Computed values

Within r2SCAN, WO3 in P21/c (at 300 K) is found to have a κ_L along a of 11 W m-1 K-1, a b-direction phonon thermal conductivity k_ph of 8.3 W m-1 K-1 and a lattice thermal conductivity along the c axis of 6.2 W m-1 K-1.
Experiment gives SF7B (Pnma) a volume of 13.77 Å³/atom (diffraction). SF7B in I-42m was studied in r2SCANh, where its average volume per atom equals 20 Å³/atom.
the calcium scandium hafnium arsenide Ca3Sc2HfAs6 in C2/m was studied in r2SCAN, where its Fermi-level density of states equals 0.35 per eV per atom.
Within r2SCAN, Ba2AuGa7 in P-4m2 is found to have an average volume per atom of 22 Å³/atom.